The first ionisation energy is 6.75 eV for V, 6.77 eV for Cr, 7.43 eV for Mn, 7.90 eV for Fe, 7.88 eV for Co, 7.64 eV for Ni, 7.73 eV for Cu, 9.39 eV for Zn, 6.00 eV for Ga and 7.90 eV for Ge.